DFT results

r2SCAN gives ZrRh4Sn3 (I4/mmm) a log-log slope of magnetic moment versus volume of 3.30 and a modulus of hydrostatic compression of 168 GPa.

r2SCAN+rVV10 gives GaAs(111)B (F-43m) with a PbI2(0001) (P63mc) overlayer a work of separation of 0.205 J/m2, a closest atomic contact across the interface of 2.94 Å and an interface dipole of -0.810 eV.

Experiment gives CeScSi (P-1) an ordered moment of 1.51 μB (for Ce, 1.5 K, neutron powder diffraction). LDA predicts that CeScSi (I4/mmm) has a density of states within about 0.2 eV of the Fermi energy of 3.067 states/eV per atom, a spin polarization around the Fermi energy of 41.72 % and a largest atomic spin magnetic moment of 0.530 μB.

r2SCAN+rVV10 gives InNbO4(110) (P2/c) with an Au(111) (Fm-3m) overlayer, lattice match 2 (remark: this method failed a lab check: work of separation) a work of separation of 0.750 J/m2.

r2SCAN+U gives Cs2KV3F12 (P-1) a C45 of 4.0 GPa, a C46 of 0.4 GPa and a C56 of 2.2 GPa.

r2SCAN gives the nitrogen–hydrogen complex (N_O–H_i) in β-Ga2O3 a (2+/3+) triple donor level above the valence band of -0.04 eV and a (0/2+) transition level above the valence band of 0.25 eV.

r2SCAN gives Na2SnGeO5 (P4/nmm) a calculated band gap of 2.66 eV.

r2SCAN+rVV10 predicts that Mg3SbAs (P3m1) (temperature: 300) has a r2SCAN-BTE phonon thermal conductivity at 300 K, maximised over all directions of 1.25 W/m·K, a Tr(κ_L)/3 of the isotopically pure material at 300 K (BTE, r2SCAN functional) of 1.15 W/m·K, a four-phonon contribution to the total scattering rate of heat-carrying phonons at 300 K (BTE, r2SCAN) of 21.0 %, a phonon MFP at 50% of cumulative κ_L at 300 K from the Boltzmann transport equation with r2SCAN of 6.8 nm, a κ_L along a at 300 K (BTE, r2SCAN) of 1.09 W/m·K and a BTE-calculated b-direction phonon thermal conductivity κ_ph at 300 K in r2SCAN of 1.09 W/m·K.

r2SCAN with HSE06 band edges gives chlorine on the oxygen site in Li4UO5 (I4/m) (Wyckoff site 8h, x = 0.09, y = 0.71, z = 0) a luminescence band width at 300 K for capture of a hole by the defect with charge 0 of 0.63 eV.

r2SCAN gives Na2Dy2B2TeO10 (P21/c) an effective mass of holes at 4° to the a-axis of 7.6 m0, a hole effective mass along the b axis of 31 m0 and a hole effective mass at 4° from the normal to the ab plane of 38 m0.

r2SCAN predicts that non-crystalline Si0.5C0.5 (ρ = 2.513 g/cm³) (remark: a learned potential made the glass) has a static dielectric constant of 13.050.

r2SCAN+rVV10 shifted to the HSE06 gap gives CsLuS2 (R-3m) a refractive index perpendicular to the c axis at 589 nm of 2.31 and an index of refraction for c-polarized light (589 nm) of 2.25.